Calculations on B1 V1 [R-3m, #166] with r²SCAN yield a formation energy from the elements of -0.61 eV per atom. Measurements on B1 V1 (Cmcm) find a formation enthalpy of -0.71768 eV/atom (298 K).
With r²SCAN + spin-orbit coupling, we obtain for electrons in BaCa2(AsO4)2 [R-3] a S at carrier concentration 1e+18 cm⁻³ and T = 600 K of -483 uV/K, a S at carrier concentration 1e+19 cm⁻³ and T = 600 K of -288 uV/K and a S at carrier concentration 1e+20 cm⁻³ and T = 600 K of -117 uV/K.
With r²SCAN+rVV10, we obtain for the cubic ZrB12(100)/tetragonal TaP(001) interface a smallest cross-interface atomic separation of 2.16 Å and a ΔΦ (film relative to the substrate) of 0.354 eV.
With r²SCAN+rVV10 shifted to the HSE06 gap, we obtain for K1 S6 Tl3 U2 [C2/m, #12] a computed absorption onset energy minus bandgap of 0.03 eV, an absorption threshold for vertical transitions at α = 10 μm⁻¹ of 2.49 eV, an α_dir(589 nm) of 0.047 per μm and an ideal solar conversion efficiency of a 0.5 micron thick PV cell without phonon-assisted absorption of 14.4 %.
Calculations on Cs1 Nb1 O4 Rb2 [I-42m, #121] (+3% shear, axes [001] and [100]) with PBEsol yield a computed E_gap of 3.48 eV.
With r²SCAN, we obtain for O20 P5 Rb3 Ti3 [Pca2_1, #29] a computed direct band gap of 3.10 eV. Measurements on it find a band gap of 3.54 eV (orthorhombic, UV-Vis diffuse reflectance).
Calculations on Ag2 Co2 Ru3 [C2/m, #12] with PBEsol yield a ρ of 11.17 g/cm^3, an avg. NN distance rNN of 2.525 Å, a lattice constant a of 11.75 Å, a lattice parameter b of 2.653 Å, a length of lattice vector c of 6.497 Å and a conventional-cell β of 110.8 degrees.
Calculations on Ag1 F7 Rb3 [P4/mbm, #127] with r²SCAN yield a shortest Ag–F bond length of 1.90 Å and a shortest Rb–F bond length of 2.74 Å.
Calculations on Cu4 La1 Rh1 [Cmmm, #65] with r²SCAN yield a lanthanum electric field gradient (Vzz) of 8.45 ×10²¹ V/m², an asymmetry parameter η of the La EFG tensor of 0.90, a La NQCC (absolute value) of 42.1 MHz, a highest La NQR frequency of 8.25 MHz, a rhodium electric field gradient (Vzz) of -11.0 ×10²¹ V/m² and an asymmetry parameter η of the Rh EFG tensor of 0.78.
Calculations on Ba2 I6 In1 Tl1 [R3, #146] with r²SCAN+rVV10 yield a thallium electric field gradient (Vzz) of 2.08 ×10²¹ V/m², an asymmetry parameter η of the Tl EFG tensor of 0.00, an indium electric field gradient (Vzz) of 0.65 ×10²¹ V/m², an asymmetry parameter η of the In EFG tensor of 0.00, an In NQCC (absolute value) of 12.1 MHz and a highest In NQR frequency of 2.01 MHz.
Calculations on a two-dimensional crystal of Ca1 Cl6 Mn1 [C2, #5] (number of layers: 2) with rVV10 yield a cleavage energy Ecl of 0.22 J m-2.
With r²SCAN+rVV10, we obtain for the rhombohedral KErTe2(10-14)/monoclinic Y2SiO5(20-1) interface a separation work of 0.78 J m-2, a smallest cross-interface atomic separation of 2.02 Å and an interface dipole of 0.41 eV.
With r²SCAN, we obtain for Sr2Pd5P2 [P4/mmm] (remark: metallic, and in good metals electrons carry most of the heat) a B/G ratio of 2.47, a vl of 4.44 km/s, a transverse speed of sound of 2.28 km/s, a Debye sound velocity vD of 2.55 km/s, a Debye temperature of 290 K and a minimum lattice thermal conductivity of 0.73 W/(m·K).
Calculations on Al1 Br8 Nb1 [Cmcm, #63] with r²SCAN+rVV10 yield an Al 3p orbital occupancy per atom of 1.6, a Nb 4d orbital occupancy per atom of 3.7, a Br 4p orbital occupancy per atom of 5.2 and a barycentre of the filled part of the Br 4p band referenced to the valence band edge Ev of -1.81 eV.
With MACE-MPA-0 (machine-learned potential), we obtain for Ag3 In1 Sn2 [P6/mmm, #191] (remark: without LO-TO splitting) a highest optical phonon frequency at Γ of 153 cm-1.
Calculations on MgWN2 [P63/mmc] with DD-r²SCANH with spin-orbit coupling yield a computed E_gap of 1.61 eV.
With r²SCAN+rVV10, we obtain for 21.2In2O3–30.3ZnO–25.5GeO2–23SnO2 glass (mol%) (remark: a learned potential made the glass) a cv (harmonic, 500 K) of 0.481 J/(g K) and a cv (harmonic, 600 K) of 0.496 J/(g K).
With r²SCAN, we obtain for Mn3 Pd7 [C2/m, #12] a lowest antisite pair formation energy of 0.31 eV.
Calculations on holes trapped by the film itself in La20Al20O60 glass (mean value for the sites sampled) with r²SCAN (remark: the same calculation in HSE06 failed its lab check; a learned potential made the glass) yield an ε(2+/+) − Ev of 0.56 eV, an ε(+/0) − Ev of 0.20 eV and an ε(2+/0) − Ev of 0.38 eV.
Calculations on the point defect Cd_{Te} in Cd4 Mg1 Te5 [R3m, #160] (Wyckoff 3a (0, 0, 0.75), at the chemical potential limit that most favors the defect) with r²SCAN+rVV10 with HSE06 band edges (remark: further charges may be stable) yield a defect formation enthalpy with the Fermi energy at midgap of 2.00 eV.
With r²SCAN+rVV10, we obtain for Ag1 Bi1 Se4 Sn1 [Imma, #74] a C11 of 79.3 GPa, a C12 of 38.9 GPa, a C13 of 49.4 GPa, a C22 of 78.7 GPa, a C23 of 52.1 GPa and a C33 of 61.9 GPa.
With r²SCAN, we obtain for P4 Pd4 Ti5 [I4/m, #87] (remark: metallic, and in good metals electrons carry most of the heat) a B/G ratio of 2.32, a vl of 6.31 km/s, a transverse speed of sound of 3.30 km/s, a Debye sound velocity vD of 3.69 km/s, a Debye temperature of 451 K and a minimum lattice thermal conductivity of 1.2 W/(m·K).
With r²SCAN, we obtain for a-Hf0.7Sm0.3O1.85 on top of 4H-SiC (remark: a learned potential made the glass) a density ρ of the insulating film of 8.267 g/cm^3 and an electronic dielectric constant of the gate insulator of 3.978.
Calculations on O5 P1 Sb1 [Fddd, #70] with HSE06 yield a computed direct band gap of 4.47 eV, a computed fundamental gap including spin–orbit effects of 4.47 eV and a computed minimum direct band gap with spin-orbit coupling of 4.47 eV.
With r²SCAN+rVV10, we obtain for O3 Pb1 Ti1 [P2_1/m, #11] a mean Bader atomic volume of lead of 22.5 Å^3, a mean Bader atomic volume of titanium of 7.2 Å^3 and a mean Bader atomic volume of oxygen of 13.3 Å^3.
With r²SCAN, we obtain for the point defect Ti_{Cd} in Cd1 Cu2 S4 Si1 [Pmn2_1, #31] (1/4 substitution) a net magnetic moment of the simulation cell (spin only) of 2 Bohr magnetons and a largest local spin magnetic moment μ_spin of 1.507 Bohr magnetons.
Calculations on Os1 Rb3 Se4 [I4/mmm, #139] with HSE06 yield a computed E_gap of 0.00 eV.
With r²SCAN, we obtain for Al9 Co2 Y1 [P6/mmm, #191] a shortest Co–Al bond length of 2.25 Å and a shortest Y–Al bond length of 3.43 Å.
With r²SCAN, we obtain for Cd3 Mn2 Te5 [I-4m2, #119] a TN of 98 K, a magnetic transition temperature (MFA) of 185 K, a θCW of -197 K, a spin-wave bandwidth of 20 meV, a maximum spin-wave velocity of 9.9 km/s and a slowest magnon speed of 0.10 km/s.
Calculations on Cl6 K2 Sn1 Tl2 [C2/m, #12] with r²SCAN+rVV10 yield a distance to the convex hull of 50 meV/atom, an E_coh of 3.19 eV per atom, a ρ of 3.79 g/cm^3 and an E_form (SOC) of -1.532 eV per atom.
Calculations on Sb3 Zr5 [Pnma, #62] with r²SCAN yield an atomic volume of 22.8 Å^3/atom.
With r²SCAN, we obtain for Al1 Mn2 Mo1 [Fm-3m, #225] a G of 70.1 GPa, a Young modulus of 179 GPa, a Poisson's ratio of 0.27, a ρ of 6.68 g/cm^3, an incompressibility K of 132 GPa and a universal anisotropic index of 2.2.